Compound & Space group & experimental value & Theory & Formation energy from the elements [eV/atom] \\
\hline
lithium tetracyanoborate (LiBC4N4) & P-43m & - & r²SCAN & 0.0 \\
Cs4CuP2 & R-3m & - & r2SCAN+rVV10 & -0.4 \\
rock-salt cesium hydride & Fm-3m & formation enthalpy -54.2 kJ/mol, or -0.281 eV per atom (at 298 K, from a table of recommended values) & r2SCAN+D4 & -0.3 \\
calcite-type iron borate & - & - & r2SCANh & -2.2 \\